formula  symmetry  method  result  observed
Sc-Ti-Cu compound ScTi2Cu6  #166  DFT (r2SCAN)  energy above the convex hull 76 meV atom⁻¹; cohesive energy 4.19 eV/atom; N(EF) 0.67 per eV per atom; bare Sommerfeld coefficient 14.13 mJ/(mol K²); mass density 7.04 g cm⁻³  -
Y-Rh-In compound Y3Rh2In4  #174  DFT (r2SCAN)  energy above the convex hull 0.0 meV atom⁻¹; cohesive energy 4.44 eV/atom; N(EF) 0.55 per eV per atom; bare Sommerfeld coefficient 11.61 mJ/(mol K²); mass density 7.67 g cm⁻³  -
CaPd2As2  I4/mmm  DFT (r2SCAN)  energy above the convex hull 15 meV atom⁻¹; cohesive energy 4.00 eV/atom; N(EF) 0.35 per eV per atom; bare Sommerfeld coefficient 4.15 mJ/(mol K²); mass density 7.07 g cm⁻³  Sommerfeld coefficient 6.5 mJ/(mol K²) (from 0.45 to 4.5 K, from the normal-state heat capacity, on a single crystal)
Sc8O3N5  #166  DFT (r2SCAN)  energy above the convex hull 0.0 meV atom⁻¹; cohesive energy 6.69 eV/atom; N(EF) 0.24 per eV per atom; bare Sommerfeld coefficient 9.0 mJ/(mol K²); mass density 4.43 g cm⁻³  -
Ti-Ta-Zn compound Ti2TaZn3  #123  DFT (r2SCAN)  energy above the convex hull 46 meV atom⁻¹; cohesive energy 3.81 eV/atom; N(EF) 0.46 per eV per atom; bare Sommerfeld coefficient 6.48 mJ/(mol K²); mass density 8.45 g cm⁻³; formation energy with SOC -0.188 eV/atom  -
MgHfPt6  P4/mmm  DFT (r2SCAN)  energy above the convex hull 0.0 meV atom⁻¹; cohesive energy 6.19 eV/atom; N(EF) 0.67 per eV per atom; bare Sommerfeld coefficient 12.64 mJ/(mol K²); mass density 18.28 g cm⁻³; formation energy with SOC -0.894 eV/atom  -
zirconium zinc nitride (Zr6Zn6N)  #227  DFT (r2SCAN)  energy above the convex hull 5 meV atom⁻¹; cohesive energy 4.28 eV/atom; N(EF) 0.77 per eV per atom; bare Sommerfeld coefficient 23.5 mJ/(mol K²); mass density 7.28 g cm⁻³  -
Ba3MgAu3  C2/m  DFT (r2SCAN)  energy above the convex hull 18 meV atom⁻¹; cohesive energy 3.27 eV/atom; N(EF) 0.66 per eV per atom; bare Sommerfeld coefficient 10.85 mJ/(mol K²); mass density 7.58 g cm⁻³; formation energy with SOC -0.684 eV/atom  -
SnTe2  R-3m  r2SCAN+rVV10  energy above the convex hull 49 meV atom⁻¹; cohesive energy 2.97 eV/atom; N(EF) 0.31 per eV per atom; bare Sommerfeld coefficient 2.22 mJ/(mol K²); mass density 6.55 g cm⁻³; formation energy with SOC -0.150 eV/atom  -
MnAl2Si  P63/mmc  DFT (r2SCAN)  energy above the convex hull 58 meV atom⁻¹; cohesive energy 3.96 eV/atom; N(EF) 0.30 per eV per atom; bare Sommerfeld coefficient 2.84 mJ/(mol K²); mass density 4.17 g cm⁻³  -
La2RuIr3Ga4  P-4m2  DFT (r2SCAN)  energy above the convex hull 8 meV atom⁻¹; cohesive energy 5.43 eV/atom; N(EF) 0.53 per eV per atom; bare Sommerfeld coefficient 12.5 mJ/(mol K²); mass density 10.8 g cm⁻³; formation energy with SOC -0.731 eV/atom  -
Y2Cu  I4/mmm  DFT (r2SCAN)  energy above the convex hull 49 meV atom⁻¹; cohesive energy 4.16 eV/atom; N(EF) 1.09 per eV per atom; bare Sommerfeld coefficient 7.71 mJ/(mol K²); mass density 5.25 g cm⁻³  -
ScRuCu4  F-43m  DFT (r2SCAN)  energy above the convex hull 86 meV atom⁻¹; cohesive energy 4.42 eV/atom; N(EF) 0.62 per eV per atom; bare Sommerfeld coefficient 8.70 mJ/(mol K²); mass density 8.42 g cm⁻³  -
Ta-Pd-Ga compound Ta2Pd9Ga  #123  DFT (r2SCAN)  energy above the convex hull 46 meV atom⁻¹; cohesive energy 5.10 eV/atom; N(EF) 0.61 per eV per atom; bare Sommerfeld coefficient 17.4 mJ/(mol K²); mass density 12.77 g cm⁻³; formation energy with SOC -0.465 eV/atom  -
Ta-Nb-Ru-Rh compound TaNbRuRh  #119  DFT (r2SCAN)  energy above the convex hull 99 meV atom⁻¹; cohesive energy 6.88 eV/atom; N(EF) 1.03 per eV per atom; bare Sommerfeld coefficient 9.76 mJ/(mol K²); mass density 12.62 g cm⁻³; formation energy with SOC -0.351 eV/atom  -
SrPd2AuGe  P4/nmm  DFT (r2SCAN)  energy above the convex hull 43 meV atom⁻¹; cohesive energy 4.12 eV/atom; N(EF) 0.38 per eV per atom; bare Sommerfeld coefficient 4.45 mJ/(mol K²); mass density 9.35 g cm⁻³; formation energy with SOC -0.664 eV/atom  -